r²SCAN shifted to the HSE06 gap gives KYTi2O6 [C2/c] a threshold energy for direct absorption of 1 per micrometer of 5.88 eV, a calculated optical absorption onset relative to E_g of 0.16 eV, a threshold energy for direct absorption of 10 per micrometer of 5.97 eV, a linear absorption coefficient (direct transitions, 589 nm) of 0.00 per μm and a theoretical maximum power conversion efficiency of a 0.5 μm thick solar cell from direct absorption of 0.0 %.
HSE06 predicts that Ra2CaC6O6N6 [R-3] has a calculated VBM–CBM gap of 6.07 eV.
r²SCAN with HSE06 band edges gives IrGe/GaSb(110) (remark: this method failed a lab check: a barrier's change between two contacts on one III–V crystal; this method failed a lab check: a barrier's change between two nitrides or other such compounds on Si or Ge) an electron injection barrier of 0.43 eV and a hole injection barrier of 0.10 eV.
PBEsol predicts that PbSn2ZnTe4 [P4mm] (at 8 GPa) has a density of states N(E) averaged over approximately E_F ± 0.2 eV of 0.245 states/eV per atom.
r²SCAN predicts that the zirconium silver nitride Zr3AgN [Pm-3m, cubic] has an imaginary part of the interband dielectric function at 3 eV of 14 and an imaginary part of the interband dielectric function at 5 eV of 5.7.
r²SCAN+rVV10 predicts that C7H16N2O9 [P21212, orthorhombic] has an occupation n_2p per C atom of 2.4, a DOS-weighted average of E − E_VBM over occupied C 2p states of -5.33 eV, an occupation n_1s per H atom of 0.6, a DOS-weighted average of E − E_VBM over occupied H 1s states of -6.14 eV, an occupation n_2p per O atom of 4.7 and a DOS-weighted average of E − E_VBM over occupied O 2p states of -3.45 eV.
r²SCAN+rVV10 with HSE06 band edges gives the CdZnTe2(100) [zincblende (110)]/SrBiO3(10-1) interface a valence band step from SrBiO3 to CdZnTe2 of 0.24 eV and a conduction band step from SrBiO3 to CdZnTe2 of 0.68 eV.
r²SCAN+U predicts that La2MoO5 [I4/m] has a B/G ratio of 2.33, a v_l of 5.88 km/s, a speed of sound (transverse waves) of 3.07 km/s, a Debye-averaged speed of sound of 3.44 km/s, a T_D of 413 K and a minimal lattice thermal conductivity (k_min) of 1.1 W/mK.
r²SCAN predicts that the (111) surface of α-Ca(BH4)2 [Fddd] (ending in half a plane of H over H) has a mean in-plane tensile surface stress of 0.3 N/m.
r²SCAN with HSE06 band edges predicts that NbAu2 on CdS(0001) (remark: this method failed its lab check) has an electron injection barrier of -0.23 eV and a hole injection barrier of 2.39 eV.
r²SCAN gives Y3Pt8Ag intermetallic [R3m, rhombohedral] a bare Drude plasma energy of 3.96 eV, a smallest eigenvalue of the unscreened plasma frequency tensor of 3.90 eV, a solar absorptivity of the opaque material of 39 %, a daylight transmittance of a 10 nm film of 17 %, a hyperbolic window width of 0.00 eV and an average imaginary part of the interband relative permittivity (800–2500 nm) of 40.
r²SCAN+rVV10 predicts that the barium ruthenium germanide BaRuGe [P4/nmm, tetragonal] has an exfoliation energy per unit area of 28.6 meV Å⁻², an exfoliation energy per atom of 93 meV atom⁻¹, a single-layer ionization energy (IE) of 2.40 eV and a monolayer EA of 2.35 eV.
WC predicts that the silver zinc tin sulfide Ag2ZnSnS4 [Fmm2, orthorhombic] has a volume of 22.7 Å³ per atom.
r²SCAN+rVV10 gives C9H5CrFO3 [P21/c, monoclinic] a convex hull distance ΔE_hull of 417 meV atom⁻¹, a cohesive energy of the solid of 5.35 eV atom⁻¹ and a crystallographic density D_x of 1.85 g/cm^3.
r²SCAN+rVV10 predicts that Nb3B2(111)/NbAs(001) has a shortest distance across the interface of 2.08 Å.
rVV10 predicts that C10H10FeN4O10 [P-1, triclinic] (under 1.5 GPa) has a volume of 9.2 Å³ per atom. Experimentally, C10H10FeN4O10 (P-1) at ambient pressure has a volume of 10.39 Å³/atom (298 K, diffraction).
SevenNet-0+D3(BJ) (machine-learned potential) gives PtSiS [Pca21, orthorhombic] (under 5 GPa) a volume of 15.6 Å³ per atom.
r²SCAN+rVV10 gives Zr3Te(110)/MgO2H2(0001) a shortest distance across the interface of 1.99 Å and an interface dipole (ID) of 2.63 eV.
HSE06 predicts that a Gd atom occupying a Ta site in Ta28.57O71.43 glass (remark: this method missed its lab check; a learned potential made the glass) has a standard deviation of the vertical -1 → -2 trap level above the valence band edge, taken over sites of 0.38 eV.
r²SCAN+rVV10 predicts that CmAs [Fm-3m] has a shear modulus μ of 52.4 GPa, a Young's modulus of 128 GPa, a Poisson ratio (ν) of 0.22, a crystallographic density D_x of 10.4 g/cm^3, a bulk modulus −V(∂P/∂V) of 77.0 GPa and a universal anisotropy index A^U of 0.88.
r²SCAN+rVV10 with HSE06 band edges predicts that the Na2Se(111)/hexagonal MoTe2(0001) interface, lattice match 2 has a valence band step from MoTe2 to Na2Se of 0.00557 eV and a conduction band step from MoTe2 to Na2Se of 1.74 eV.
PET-OMat-S (machine-learned potential) gives the barium hafnium selenide Ba3Hf2Se7 [I4/mmm, tetragonal] an enthalpy of formation of -1.67 eV atom⁻¹.
r²SCAN predicts that CaMg(AsO4)F [C2/c] has a first-order pressure coefficient of the electronic gap of 52.9 meV/GPa, a calculated band-gap deformation potential dE_g/d ln V of -4.82 eV, a calculated slope of the minimum direct gap vs. ln(V/V_0) of -4.82 eV and a bulk modulus −V(∂P/∂V) of 91.2 GPa.
HSE06 predicts that the N 1s core level of cubic NbN has a Fermi-level-referenced binding energy (BE) of 397.43 eV.